Computed values

1. orthorhombic Sc4La4Sb3As (space group No. 38): MACE-MPA-0 (machine-learned potential) average volume per atom 26.4 Å3/atom
2. tetragonal Cu3PSe4 (space group No. 121): TPSSh average volume per atom 20.7 Å3/atom; vs measured: Cu3PSe4 (Pmn21): volume = 20.39 Å³/atom (diffraction)
3. tetragonal AgYF4 (space group No. 123), cell parameters taken from AgSbF4: LDA calculated minimum direct band gap 2.398 eV
4. tetragonal PuSbTe (0 0 1) surface (space group No. 129), terminated by Te over Pu: r2SCAN+rVV10 surface energy γ 0.52 J/m²
5. monoclinic KAlP2S7 (space group No. 5): r2SCAN electron DOS effective mass 3.1 mₑ, effective density of states at the conduction band edge at 300 K 1.4e+20 per cm³, gap to the next-higher conduction band 0.18 eV, mh* 2.9 mₑ, mdh* 4.2 mₑ, effective density of states for holes at T = 300 K 2.1e+20 per cm³
6. CsHgF3(100) (Pm-3m)/BaSiF6(11-20) (R-3m) stack: r2SCAN+rVV10 with HSE06 band edges valence band discontinuity ΔEv (positive if higher in CsHgF3) 2.94 eV, conduction band discontinuity ΔEc (positive if higher in CsHgF3) -5.04 eV
7. hexagonal Ta3Ir2In3 (space group No. 189): PBEsol (remark: without LO-TO splitting) top zone-centre optical mode 187 1/cm
8. cubic Ag3AuTe2 (space group No. 214): r2SCAN with spin–orbit coupling valence-band spin splitting 4 meV, spin-splitting parameter α of the valence band 0.21 eV Å, conduction-band spin splitting Δc 19 meV
9. monoclinic C4H3BrN2 (space group No. 14), under 1 GPa: HSE06+D3(BJ) lowest ω_opt(Γ) (< 0 if imaginary) 27.45 1/cm
10. monoclinic Cs2Hg3I8 (space group No. 8): r2SCAN-L average volume per atom 47.9 Å3/atom; vs measured: volume = 45.23 Å³/atom (294 K, diffraction)
11. hexagonal AlPO4 (space group No. 174): r2SCAN net magnetization 0.00 μB/atom
12. triclinic K2Pu3O8(TeO3)2 (space group No. 2): r2SCAN distance between the nearest plutonium and oxygen atoms 1.77 Å, distance between the nearest tellurium and oxygen atoms 1.86 Å, distance between the nearest potassium and oxygen atoms 2.75 Å
13. tetragonal SrIr4Sn6 (space group No. 121): r2SCAN Drude plasma energy ħΩ_p 2.95 eV, square root of the mean-square Fermi velocity 6.15 ×10⁵ m/s, λ × ρ0 36.7 ×10⁻¹⁶ Ω m², minimum plasma frequency 1.62 eV, max. plasma freq. 3.43 eV, ρλ product along the best axis 28.2 ×10⁻¹⁶ Ω m²
14. RaNiOsO6 (space group P312): r2SCAN+U shifted to the HSE06 gap calculated offset of the absorption onset above the band gap 0.02 eV, direct absorption edge (α = 10 μm⁻¹) 2.40 eV, direct optical absorption coefficient α at λ = 589 nm 9.5 per μm, maximum theoretical PV efficiency for a 0.5-micrometer-thick absorber (direct absorption only) 32.7 %
15. cubic Y5AgSe8 (space group No. 216): r2SCAN and r2SCAN+rVV10 static εr 11.9
16. cubic Ni2ZrAl (space group No. 225): r2SCAN+rVV10 E_f -0.60 eV per atom
17. orthorhombic TiPdAg2 (space group No. 59): PBEsol lowest ω_opt(Γ) (< 0 if imaginary) 65.64 1/cm, electron-phonon coupling constant λ 0.282, electronic MFP λe (T = 300 K) 6.170 nm
18. cubic ordered Mg0.75Cd0.25S (space group No. 215): r2SCAN shifted to the HSE06 gap long-wavelength limit of the optical refractive index n∞ 2.04, high-frequency relative permittivity 4.17, optical constant n at 589 nm 2.11, Vd 21, direct absorption edge (α = 1 μm⁻¹) 3.79 eV, calculated offset of the absorption onset above the band gap 0.01 eV
19. triclinic C16H20Gd2O20S2 (space group No. 2): r2SCAN+rVV10 saturation magnetic polarisation Js 0.28 T
20. In2Ga2AsP3 (space group R3m): vdW-DF-cx (remark: doubtful: it includes the strain energy of another functional's geometry) ΔH_mix relative to InGaP2 (R-3m) and InGaAs2 (R-3m) 4.619 meV atom⁻¹
21. LaCu6Si2 (space group P4/mmm): r2SCAN, with independent particles Im(ñ) of the film at 365 nm 2.40, real part of the film's complex refractive index at 365 nm 1.83
22. SrDy2CuO5 (space group Pnma): r2SCAN+U mean atoms-in-molecules (AIM) basin volume for Sr 17.5 Å3, mean atoms-in-molecules (AIM) basin volume for Dy 12.8 Å3, mean atoms-in-molecules (AIM) basin volume for Cu 9.7 Å3, mean atoms-in-molecules (AIM) basin volume for O 13.3 Å3
23. tetragonal Ba2MnO4 (space group No. 139): r2SCAN+U (remark: without LO-TO splitting) top zone-centre optical mode 488 1/cm
24. trigonal Hf2(CN2)N2 (space group No. 164), C–N exchange defect, charge: 0: r2SCAN defect formation energy E_form of a closely spaced antisite pair 2.74 eV